Computed values

With r2SCAN, we obtain for Al₂Ga₄O₉ in P3̄c1 (at 300 kelvin) a lattice thermal conductivity of 13 W/(m K), an isotopically pure lattice thermal conductivity of 13 W/(m K), a lattice thermal conductivity in 100 nm grains of 6.9 W/(m K), a lattice thermal diffusivity of 4.0 mm²/s, an isochoric heat capacity of 3.16 MJ/(m³ K) and a heat capacity weighted anharmonic linewidth percent of frequency of 1.5.
Calculations on CrF₆NaSr in P2₁/c with r2SCAN+U yield a site moments (Cr) of 2.38 μB.
With r2SCAN, we obtain for AgCuSi₂Y in I4̄m2 a mean Bader basin volume (Y) of 15.5 Å³, a mean Bader basin volume (Cu) of 14.4 Å³, a mean Bader basin volume (Ag) of 18.8 Å³ and a mean Bader basin volume (Si) of 18.3 Å³.
With r2SCAN, we obtain for interstitial H next to interstitial H in HfSiO4 in I41/amd a metastable transition level above valence band (+2/+1) of 4.56 eV, a metastable transition level above valence band (+1/0) of 1.31 eV, a metastable transition level above valence band (0/-1) of 5.91 eV and a metastable transition level above valence band (-1/-2) of 3.35 eV.
With r2SCAN, we obtain for Al₃La₂Pt₄Sn in P4̄m2 a width of hyperbolic range of 0.00 eV and a mean interband ε2 from 800 to 2500 nm of 40.
Calculations on Ca₃OSi in Imma with r2SCAN shifted to the HSE06 gap yield a calculated onset above band gap of 0.01 eV, an onset of direct absorption at 10 per μm of 1.19 eV, a direct absorption at 589 nm of 24 per μm and an efficiency of an ideal solar cell 0.5 μm thick by direct absorption of 18.4 %.
With r2SCAN+U, we obtain for the (001) Ag₂F₇GaNi weberite surface (terminated by 4 F, with Ag₂Ga₂ beneath, from the bulk band edges) a surface ionization energy of 6.38 eV.
With r2SCAN, we obtain for Cu₄NiZn₃ in Immm a field gradient Vzz (Ni) of 1.84 ×10²¹ V/m², a field gradient's asymmetry (Ni) of 0.05, a quadrupole coupling size (Ni) of 7.22 MHz and a highest NQR line (Ni) of 3.61 MHz.
Calculations on TlErTe2 in R-3m with r2SCAN+rVV10 yield a bulk modulus of 37 GPa.
Calculations on the (010) double perovskite La₂MgO₆Pt surface (terminated by 2 O, with La beneath) with r2SCAN yield a surface energy of 1.61 J/m2.
Measurements on KH (Fm-3m) find a volume of 23.15 Å³/atom (diffraction). Calculations on CsCl-type potassium hydride with HSE06 yield a volume of 19.5 Å³/atom.
Calculations on CuSnAs in P63mc with PBEsol (remark: without LO-TO splitting) yield a top optical phonon of 229 cm-1.
With r2SCAN, we obtain for Hf₂Ni₃Ti in Pmmn an interband ε2 (0.5 eV) of 65, an interband ε2 (0.75 eV) of 49, an interband ε2 (1 eV) of 37, an interband ε2 (1.25 eV) of 29, an interband ε2 (1.5 eV) of 26 and an interband ε2 (2 eV) of 19.
In experiments on BiI (C2/m), the highest zone-centre phonon is 115 cm⁻¹ (polarised Raman at room temperature). With r2SCAN+rVV10, we obtain for beta-BiI in C2/m (remark: without LO-TO splitting) a top optical phonon of 132 cm-1.
Calculations on Cl₈Fe₂Zn in C2/m with r2SCAN+SOC yield a magnetic anisotropy constant of 0.086 MJ/m³ and a magnetic anisotropy energy of 0.075 meV per magnetic atom.
Calculations on KTl2VCl6 in R-3 with r2SCAN+U+rVV10 yield a hole mass (in the ab plane) of 3.3 m_e and a hole mass (along c) of 19 m_e.
With r2SCAN+rVV10, we obtain for PrRb₃S₆Tb₂ in C2/m an electron density of states mass of 1.3 m_e, an effective density of conduction states at 300 K of 3.9e+19 per cm³, a distance to the next conduction band of 0.38 eV, a hole mass of 0.90 m_e, a hole density of states mass of 1.8 m_e and an effective density of valence states at 300 K of 5.9e+19 per cm³.
Calculations on As₂Ge₂Te₅ in P3̄m1 (+0.5% uniaxial deformation along [0001]) with rev-vdW-DF2 yield an energy relative to the unstrained cell of 0.072 meV/atom and a uniaxial stress, positive in tension of 0.179 GPa.
With MS-PBEl, we obtain for substitutional Be on the In site (Be_In) in CuAl2-type AgIn₂ (1 out of 16) (remark: doubtful: it includes the strain energy of another functional's geometry) a substitution energy of 1.26 eV.
With r2SCAN, we obtain for Hf4CS5 in C2/m a permittivity at 633 nm (ε1) of 15 and a permittivity at 633 nm (ε2) of 7.8.
Calculations on Li5Pd6Sn in Cmmm with r2SCAN yield a mean Bader basin volume (Li) of 3.0 Å³, a mean Bader basin volume (Pd) of 22.4 Å³ and a mean Bader basin volume (Sn) of 16.6 Å³.
With r2SCAN+rVV10, we obtain for HgTe₂ in Pa3̄ a density of 7.95 g/cm³, an energy above competing phases of 105 meV/atom, a cohesive energy of 1.90 eV/atom and a states at Fermi level of 0.17 per eV per atom.
Calculations on CdLiPtTa in F4̄3m with mTASK yield a hole mass (harmonic mean over directions) of 0.309 m_e.
With r2SCAN, we obtain for SnY in Cmcm a plasma frequency of 3.26 eV, a rms Fermi velocity of 4.88 ×10⁵ m/s, a resistivity times mean free path of 23.8 ×10⁻¹⁶ Ω m², a lowest plasma frequency of 2.47 eV, a highest plasma frequency of 4.12 eV and a resistivity times mean free path along best axis of 16.6 ×10⁻¹⁶ Ω m².